AgInF4 [C2/c] by HSE06 hybrid DFT → calculated band gap E_g 3.0 eV
Na3WO3N [Pmn21] by HSE06 hybrid DFT → calculated band gap E_g 4.7 eV
orthorhombic potassium fluoroborate by HSE06 hybrid DFT → calculated band gap E_g 10.8 eV
LiSrSb [Pnma] by DD-r²SCANH with spin-orbit coupling → calculated band gap E_g 1.3 eV
Cs2Pb2Br3I3 [Pmmm] by HSE06@PBE → calculated band gap E_g 1.6 eV [observed: Cs2Pb2Br3I3 (alloy, Pnma): band gap 2.17 eV (film, 295 K, optical absorption)]
mercuric bromide [R-3m] by HSE06 hybrid DFT → calculated band gap E_g 2.6 eV [observed: HgBr2 (Cmc21): band gap 3.5 eV]
dinickel boride [I4/mcm] by r2SCAN meta-GGA → calculated band gap E_g 0.0 eV [observed: band gap 0 eV (metallic, no gap)]
copper(I) phosphide [P63/mmc] by HSE06 hybrid DFT → calculated band gap E_g 0.0 eV
RbKO [R-3m] by vdW-DF3-opt2 → calculated band gap E_g 0.8 eV
LuAlF6 [R-3] by HSE06 hybrid DFT → calculated band gap E_g 10.0 eV
CuAl2PN4 [I-42m] by HSE06 hybrid DFT → calculated band gap E_g 3.0 eV
MoHCl2 [Cmcm] by r²SCAN+U+rVV10 → calculated band gap E_g 2.6 eV
PtS [P42/mmc], at 2.5 GPa by GGA-PBEsol → calculated band gap E_g 0.6 eV [observed: PtS (P42/mmc) at ambient pressure: band gap 0.64 eV (thermal gap)]
CsH4F5 [Fdd2] by HSE06 hybrid DFT → calculated band gap E_g 9.6 eV
ordered LiTa0.5Nb0.5O3 [R3] by GGA-PBEsol → calculated band gap E_g 3.5 eV
strontiofluorite (strontium fluoride), -3.6% (001) biaxial strain by HSE06@PBE → calculated band gap E_g 9.1 eV
Mo2CAl [P-6m2] by r2SCAN meta-GGA → calculated band gap E_g 0.0 eV
MnWO4 [P2/c] by r2SCAN meta-GGA → calculated band gap E_g 1.7 eV
Na5O2 [R-3m] by r²SCAN+rVV10 → calculated band gap E_g 0.0 eV
Mg2Pd3Zn2Pb [P63/mmc] by r2SCAN meta-GGA → calculated band gap E_g 0.0 eV
Cs2KGaP2 [Ibam] by r2SCAN meta-GGA → calculated band gap E_g 1.4 eV
lithium thiophosphate [I-42m] by DD-r²SCANH → calculated band gap E_g 5.0 eV
ScAl2N3 [P3m1] by GW (G0W0 from PBE) → calculated band gap E_g 4.1 eV
Cs4Cu2PdS6 [C2/m] by HSE06 hybrid DFT → calculated band gap E_g 1.5 eV
gold, -1.5% (110) biaxial strain by BLYP → calculated band gap E_g 0.0 eV [observed: unstrained Au (Fm-3m): band gap 0 eV (a metal, no gap)]
Rb2ZrBr6 [I4/m] by GW (G0W0 from r²SCAN) → calculated band gap E_g 5.1 eV
thallium tantalum selenide [I-43m] by an optimally tuned hybrid with spin-orbit coupling → calculated band gap E_g 2.6 eV
AlB5P6 [Amm2], at 3 GPa by DFT-LDA → calculated band gap E_g 0.0 eV
Zr2ScB6 [R-3m] by DFT-LDA → calculated band gap E_g 0.0 eV
Re7B3 [P63mc] by GGA-PBE → calculated band gap E_g 0.0 eV [observed: band gap 0 eV (a metal, no gap)]
KLiZnTe2 [I-4m2] by HSE06 hybrid DFT → calculated band gap E_g 2.4 eV
cubic lithium sulfide by GGA-PBE → calculated band gap E_g 3.4 eV